TiCu4Zn in Pmmm | r2SCAN | volume: 12.6 Å³/atom
ZnPdPtSi2 in C2, No. 5 | PBEsol | volume: 15.8 Å³/atom
V4O7 in P-1 | HSE06+D3 | volume: 9.8 Å³/atom [expt.: volume 9.82 Å³/atom (diffraction)]
HfWSi in P-62m | r2SCAN | volume: 16.3 Å³/atom